* Bi2PtIrO8 in P2/m, no. 10: r2SCAN number of 6s electrons per bismuth atom in filled states 1.6, occupied Bi 6s band center relative to the Fermi level -8.75 eV, number of 6p electrons per bismuth atom in filled states 1.2, occupied Bi 6p band center relative to the Fermi level -5.09 eV, number of 5d electrons per platinum atom in filled states 7.6, occupied Pt 5d band center relative to the Fermi level -4.01 eV
* rhombohedral BaTiO3: PBEsol (remark: without LO-TO splitting) highest phonon wavenumber at q = 0 (without LO–TO splitting) 513 cm^-1; vs experiment: highest zone-centre phonon 522 cm⁻¹ (single crystal, Raman scattering)
* Ba2Pd2Sn in C2/c, no. 15: r2SCAN formation energy from the elements -0.72 eV atom⁻¹
* AgHgSI in Pmma, no. 51: HSE06 theoretical minimum direct band gap 2.44 eV, theoretical band gap with SOC 2.27 eV, theoretical smallest same-k valence-to-conduction gap with SOC 2.31 eV